With DFT-r2SCAN, we obtain for Pt6Y5Zr in Immm an interband ε2 (0.5 eV) of 44, an interband ε2 (0.75 eV) of 23, an interband ε2 (1 eV) of 16, an interband ε2 (1.25 eV) of 9.9, an interband ε2 (1.5 eV) of 10 and an interband ε2 (2 eV) of 12. Calculations on AgInLaSr in F-43m with r²SCAN+SOC yield a density of states within about 0.2 eV of the Fermi level of 0.711 states/eV per atom and a mean Fermi velocity of 4.116 10⁵ m/s. With r²SCAN+rVV10, we obtain for Rb3Pm2AcSe6 in C2/m an electron density of states mass of 1.2 m_e, an effective density of conduction states at 300 K of 3.3e+19 per cm³, a distance to the next conduction band of 0.40 eV, a hole mass of 0.95 m_e, a hole density of states mass of 1.7 m_e and an effective density of valence states at 300 K of 5.4e+19 per cm³. Calculations on Ag3GaO5Si in P3 with DFT-r2SCAN yield a calculated band gap of 1.67 eV. Calculations on a film of cubic LiI (100) on cubic CsF (100), coincidence cell 2 with r²SCAN+rVV10 yield a work of separation of 0.302 J/m², a shortest distance across of 1.73 Å and an interface dipole of 1.11 eV. Calculations on ScGeSe in P4/nmm with DFT-r2SCAN yield a formation energy of -1.18 eV per atom. Calculations on GeSc in Cmcm with HISS yield a lowest optical phonon at the zone centre (negative if imaginary) of 119.3 cm⁻¹. Calculations on MnO2SSeSr2Zn in P3m1 (2 + 2 superlattice) with DFT-r2SCAN yield a largest spin moment on one atom of 4.363 μB and a median energy of the optical transitions of 6.870 eV. Calculations on positive charge carriers (holes) in C2H6Ag2N12 in C2/c with HSE06+SOC yield a Seebeck coefficient at 600 K (doping 1e+18 per cm³) of 638 μV/K, a Seebeck coefficient at 600 K (doping 1e+19 per cm³) of 440 μV/K, a Seebeck coefficient at 600 K (doping 1e+20 per cm³) of 245 μV/K and a Seebeck coefficient at 600 K (doping 1e+21 per cm³) of 89 μV/K. Calculations on a film of cubic Pd (111) on trigonal SrMg2Sb2 (0001) with r²SCAN+rVV10 yield a shortest distance across of 2.58 Å and an interface dipole of 2.00 eV. With DFT-r2SCAN, we obtain for half-Heusler AsIrTi a formation energy of -0.97 eV per atom. With r²SCAN with HSE06 band edges, we obtain for V_Se in SSeZn2 in P-4m2 (remark: further charges may be stable) a zero phonon line (hole capture at charge +1) of 1.73 eV, a relaxation energy (hole capture at charge +1) of 1.19 eV, a mean phonon energy (hole capture at charge +1) of 16 meV, a lower bound on the Huang Rhys factor (hole capture at charge +1) of 73.9 and a classical barrier to nonradiative capture (hole capture at charge +1) of 0.06 eV. With r²SCAN+rVV10, we obtain for a (010)-oriented surface of Cl7Cu2Rb3 in Ccce (outermost layer Cl, subsurface Rb) a surface energy of 0.16 J/m². With r²SCAN+rVV10, we obtain for Cu2Se4Tl2U in C2/m a field gradient Vzz (Tl) of -2.57 ×10²¹ V/m², a field gradient's asymmetry (Tl) of 0.06, a field gradient Vzz (Cu) of 1.16 ×10²¹ V/m², a field gradient's asymmetry (Cu) of 0.72, a quadrupole coupling size (Cu) of 6.17 MHz and a highest NQR line (Cu) of 3.34 MHz. As measured, AgCl (Fm-3m) has a formation enthalpy of -127 kJ/mol, or -0.6581 eV/atom (298.15 K). Calculations on rock-salt AgCl with rev-vdW-DF2 yield a formation energy of -0.54 eV per atom. With DFT-r2SCAN, we obtain for GeSi in C2/m a volume of 22.0 Å³ per atom. Calculations on AgIn2LiS4 in I-4 with DFT-r2SCAN yield an energy above hull of 0.0 meV/atom, a cohesive energy of 3.49 eV/atom and a density of 4.13 g/cm³. Experiment gives CuO4W (P-1) an ordered moment of 0.67 μB (for Cu). With BEEF-vdW, we obtain for triclinic CuO4W a spin moment of Cu of 0.57 μB. With r²SCAN+rVV10, we obtain for a film of orthorhombic PtSi (011) on tetragonal NbIr (101) a work of separation of 3.34 J/m², a shortest distance across of 2.30 Å and a contact potential of 0.708 eV. Calculations on Chevrel-phase HgMo6Se8 with DFT-HSE06 yield a calculated band gap of 0.17 eV. Calculations on Mg8Zn2Ga in C2/m with DFT-r2SCAN yield a colour CIELAB (L*) of 92, a colour CIELAB (a*) of -1, a colour CIELAB (b*) of -1 and a colour CIELAB (C*) of 1. In the lab, CsGdSiS4 (orthorhombic) shows a density of 3.922 g/cm³ (X-ray density). Calculations on CsGdSiS4 in P212121 with r²SCAN+rVV10 yield an energy above hull of 0.0 meV/atom, a cohesive energy of 4.85 eV/atom and a density of 3.97 g/cm³. With r²SCAN with the coupling to phonons, we obtain for Na2PdSr3 in Cmmm a Sommerfeld coefficient γ in r2SCAN, with any correction for spin-orbit coupling of 8.60 mJ/(mol K²). With DFT-r2SCAN, we obtain for Ca8MgSr2 in C2/m a field gradient Vzz (Sr) of -1.23 ×10²¹ V/m², a field gradient's asymmetry (Sr) of 0.78, a quadrupole coupling size (Sr) of 9.04 MHz and a highest NQR line (Sr) of 1.43 MHz.